Simulation summary

Calculations on CoPtSe4 (space group P2/m) with PBEsol+DMFT yield a Sommerfeld coefficient of 4.326 mJ/(mol K²).

With DFT-PBEsol, we obtain for TiW (space group Cmmm) a lowest optical-branch frequency at the BZ center (negative for an imaginary mode) of 153.4 1/cm, a mean coefficient of linear thermal expansion at T = 300 K of 6.678 ×10⁻⁶ K⁻¹, a Grüneisen parameter at 300 K of 1.625, a heat capacity at constant pressure (300 K) of 49.14 J/(mol K) and an entropy at 298.15 K of 65.90 J/(mol K).

With DFT-r2SCAN, we obtain for V5MoSb2 (space group P-4m2) a convex hull distance ΔE_hull of 1 meV per atom, an E_coh of 4.51 eV/atom, an electronic DOS g(EF) of 0.49 per eV per atom, a band value of the electronic specific heat coefficient of 9.20 mJ/(mol K²), a crystal density of 8.21 g/cm^3 and a heat of formation with spin-orbit effects included of -0.246 eV/atom.

With DFT-r2SCAN, we obtain for PdAu4Zn3 (space group I4/mmm) a convex hull distance ΔE_hull of 32 meV per atom, an E_coh of 3.03 eV/atom, an electronic DOS g(EF) of 0.25 per eV per atom, a band value of the electronic specific heat coefficient of 4.80 mJ/(mol K²), a crystal density of 14.37 g/cm^3 and a heat of formation with spin-orbit effects included of -0.259 eV/atom.

Calculations on Zr2PtIrSi2 (space group Pmn21) with DFT-r2SCAN yield a lowest optical-branch frequency at the BZ center (negative for an imaginary mode) of 86.91 1/cm, a mean coefficient of linear thermal expansion at T = 300 K of 7.641 ×10⁻⁶ K⁻¹, a Grüneisen parameter at 300 K of 2.022, a heat capacity at constant pressure (300 K) of 139.08 J/(mol K) and an entropy at 298.15 K of 176.82 J/(mol K).

With PBEsol+DMFT, we obtain for Co4CP (space group Fddd) a Sommerfeld coefficient of 13.890 mJ/(mol K²).

Calculations on beryllium monoxide (BeO) (space group P4_2/mnm) with DFT-PBEsol yield a lowest optical-branch frequency at the BZ center (negative for an imaginary mode) of 180.9 1/cm, a mean clamped-ion dielectric constant of 3.045, a mean coefficient of linear thermal expansion at T = 300 K of 4.294 ×10⁻⁶ K⁻¹, a Grüneisen parameter at 300 K of 0.860, a heat capacity at constant pressure (300 K) of 26.28 J/(mol K) and an entropy at 298.15 K of 14.840 J/(mol K). In experiments on BeO (P63mc), the electronic permittivity is 3 (optical dielectric constant), the linear thermal expansion coefficient is 8.9 10⁻⁶/K (ceramic, 298 to 1273 K, nominally 99.5% pure) and the standard entropy is 14.13 J/(mol K) (298 K). In experiments on BeO (bromellite, P63mc), the Grüneisen parameter is 1.27 (298 K). In experiments on BeO (α, P63mc), the heat capacity is 6.11 cal/(mol K) (298 K).

Calculations on Ca2PtNi3 (space group R-3m) with PBEsol+DMFT yield a Sommerfeld coefficient of 22.008 mJ/(mol K²).

With DFT-r2SCAN, we obtain for VGaSn (space group Pnma) a convex hull distance ΔE_hull of 84 meV per atom, an E_coh of 3.71 eV/atom, an electronic DOS g(EF) of 0.38 per eV per atom, a band value of the electronic specific heat coefficient of 2.70 mJ/(mol K²), a crystal density of 6.96 g/cm^3 and a heat of formation with spin-orbit effects included of -0.116 eV/atom.

With PBEsol+DMFT, we obtain for MoVTe4 (space group P-6m2) a Sommerfeld coefficient of 21.246 mJ/(mol K²).

Calculations on Ba6PS3Cl2 (space group C2/m) with r²SCAN+rVV10 yield a convex hull distance ΔE_hull of 3 meV per atom, an E_coh of 4.68 eV/atom, an electronic DOS g(EF) of 0.23 per eV per atom, a band value of the electronic specific heat coefficient of 6.6 mJ/(mol K²) and a crystal density of 4.31 g/cm^3.

Calculations on Ca2PtAg (space group Fm-3m) with DFT-r2SCAN yield a convex hull distance ΔE_hull of 39 meV per atom, an E_coh of 3.82 eV/atom, an electronic DOS g(EF) of 0.53 per eV per atom, a band value of the electronic specific heat coefficient of 5.00 mJ/(mol K²), a crystal density of 7.06 g/cm^3 and a heat of formation with spin-orbit effects included of -0.606 eV/atom.

Calculations on theta-Al2Cu with DFT-r2SCAN yield a lowest optical-branch frequency at the BZ center (negative for an imaginary mode) of 148.8 1/cm, a mean coefficient of linear thermal expansion at T = 300 K of 14.40 ×10⁻⁶ K⁻¹, a linear thermal expansivity normal to the c-axis at 300 K of 11.45 ×10⁻⁶ K⁻¹, a linear thermal expansivity along c at 300 K of 20.31 ×10⁻⁶ K⁻¹, a Grüneisen parameter at 300 K of 1.861 and a heat capacity at constant pressure (300 K) of 70.50 J/(mol K). In the lab, it shows a linear thermal expansion coefficient of 16.1 10⁻⁶/K and a heat capacity of 73.56 J/(mol K) (290 to 373 K, mean over 17-100 C).

Calculations on CoPdSb (space group P4/nmm) with DFT-r2SCAN yield a convex hull distance ΔE_hull of 183 meV per atom, an E_coh of 3.89 eV/atom, an electronic DOS g(EF) of 0.23 per eV per atom, a band value of the electronic specific heat coefficient of 1.62 mJ/(mol K²), a crystal density of 9.95 g/cm^3 and a heat of formation with spin-orbit effects included of -0.098 eV/atom.

With PBEsol+DMFT, we obtain for NbMnCoGa (space group F-43m) a Sommerfeld coefficient of 1.464 mJ/(mol K²).

Calculations on CrSiSe3 (space group R-3) with r²SCAN+rVV10 yield a constant-volume heat capacity (Cv, 50 K) of 30.0 J/(mol K), a constant-volume heat capacity (Cv, 100 K) of 68.5 J/(mol K), a constant-volume heat capacity (Cv, 200 K) of 101.0 J/(mol K), a constant-volume heat capacity (Cv, 298 K) of 112.0 J/(mol K), a constant-volume heat capacity (Cv, 600 K) of 121.0 J/(mol K) and a constant-volume heat capacity (Cv, 1000 K) of 123.5 J/(mol K).

Calculations on perovskite Ti3AlC with DFT-r2SCAN yield a lowest optical-branch frequency at the BZ center (negative for an imaginary mode) of 220.2 1/cm, a mean coefficient of linear thermal expansion at T = 300 K of 6.335 ×10⁻⁶ K⁻¹, a Grüneisen parameter at 300 K of 1.297, a heat capacity at constant pressure (300 K) of 104.35 J/(mol K) and an entropy at 298.15 K of 108.25 J/(mol K).

With DFT-r2SCAN, we obtain for Ba2Mg4Sn3Sb (space group P-4m2) a convex hull distance ΔE_hull of 67 meV per atom, an E_coh of 2.93 eV/atom, an electronic DOS g(EF) of 0.18 per eV per atom, a band value of the electronic specific heat coefficient of 4.2 mJ/(mol K²), a crystal density of 4.79 g/cm^3 and a heat of formation with spin-orbit effects included of -0.611 eV/atom.

Calculations on MgLaNi2P2 (space group P-3m1) with PBEsol+DMFT yield a Sommerfeld coefficient of 7.440 mJ/(mol K²).

Calculations on CaCo2Ga (space group R-3m) with DFT-r2SCAN yield a convex hull distance ΔE_hull of 101 meV per atom, an E_coh of 3.76 eV/atom, an electronic DOS g(EF) of 0.37 per eV per atom, a band value of the electronic specific heat coefficient of 3.48 mJ/(mol K²) and a crystal density of 5.02 g/cm^3.

Calculations on RuCo2Ni (space group Cm) ((010) biaxial strain, ε = +3%) with PBEsol+DMFT yield a Sommerfeld coefficient of 42.48 mJ/(mol K²).

With PBEsol+DMFT, we obtain for MnP-type nickel monosilicide (NiSi) (shear strain of +6.75% between the [001] and [010] directions) a Sommerfeld coefficient of 1.394 mJ/(mol K²). When unstrained NiSi (Pnma) is measured, the Sommerfeld coefficient is 1.73 mJ/(mol K²).

Calculations on La3Sb5O12 (space group I-43m) with DFT-r2SCAN yield a constant-volume heat capacity (Cv, 50 K) of 98 J/(mol K), a constant-volume heat capacity (Cv, 100 K) of 214 J/(mol K), a constant-volume heat capacity (Cv, 200 K) of 348 J/(mol K), a constant-volume heat capacity (Cv, 298 K) of 412 J/(mol K), a constant-volume heat capacity (Cv, 600 K) of 472 J/(mol K) and a constant-volume heat capacity (Cv, 1000 K) of 488 J/(mol K).

With DFT-PBEsol, we obtain for ZrRu2Sn (space group Fm-3m) a lowest optical-branch frequency at the BZ center (negative for an imaginary mode) of 188.4 1/cm, a mean coefficient of linear thermal expansion at T = 300 K of 6.903 ×10⁻⁶ K⁻¹, a Grüneisen parameter at 300 K of 1.855, a heat capacity at constant pressure (300 K) of 95.08 J/(mol K) and an entropy at 298.15 K of 123.44 J/(mol K).

With PBEsol+DMFT, we obtain for a (0001) slab of MoRu2 (t ≈ 13 Å, outermost Ru atoms replaced with Co) a Sommerfeld coefficient of 15.225 mJ/(mol K²).

With DFT-r2SCAN, we obtain for Li3CaZn8 (space group P3m1) a convex hull distance ΔE_hull of 32 meV per atom, an E_coh of 1.76 eV/atom, an electronic DOS g(EF) of 0.33 per eV per atom, a band value of the electronic specific heat coefficient of 9.2 mJ/(mol K²) and a crystal density of 4.91 g/cm^3.

With DFT-r2SCAN, we obtain for Cu3Ga (space group Imm2) a convex hull distance ΔE_hull of 32 meV per atom, an E_coh of 3.70 eV/atom, an electronic DOS g(EF) of 0.26 per eV per atom, a band value of the electronic specific heat coefficient of 2.44 mJ/(mol K²) and a crystal density of 8.86 g/cm^3.

With DFT-PBEsol, we obtain for Li2PdGa (space group F-43m) a lowest optical-branch frequency at the BZ center (negative for an imaginary mode) of 159.4 1/cm, a mean coefficient of linear thermal expansion at T = 300 K of 18.21 ×10⁻⁶ K⁻¹, a Grüneisen parameter at 300 K of 1.556, a heat capacity at constant pressure (300 K) of 90.64 J/(mol K) and an entropy at 298.15 K of 112.00 J/(mol K).

With PBEsol+DMFT, we obtain for Ru3RhCo5 (space group Fmm2) a Sommerfeld coefficient of 58.509 mJ/(mol K²).

Calculations on KCo2MnCl8 (space group R-3) with r²SCAN+U+rVV10 yield a convex hull distance ΔE_hull of 92 meV per atom, an electronic DOS g(EF) of 0.55 per eV per atom, a band value of the electronic specific heat coefficient of 15.5 mJ/(mol K²) and a crystal density of 2.87 g/cm^3.

With DFT-r2SCAN, we obtain for half-Heusler TmPtSb a S_vib(50 K) of 16.2 J/(mol K), a S_vib(100 K) of 48.3 J/(mol K), a S_vib(200 K) of 93.6 J/(mol K), a S_vib(298 K) of 122.1 J/(mol K), a S_vib(600 K) of 173.7 J/(mol K) and a S_vib(1000 K) of 211.8 J/(mol K).

With DFT-r2SCAN, we obtain for PdPt2Ag (space group R-3m) a convex hull distance ΔE_hull of 15 meV per atom, an E_coh of 4.63 eV/atom, an electronic DOS g(EF) of 0.92 per eV per atom, a band value of the electronic specific heat coefficient of 8.64 mJ/(mol K²), a crystal density of 16.12 g/cm^3 and a heat of formation with spin-orbit effects included of -0.041 eV/atom.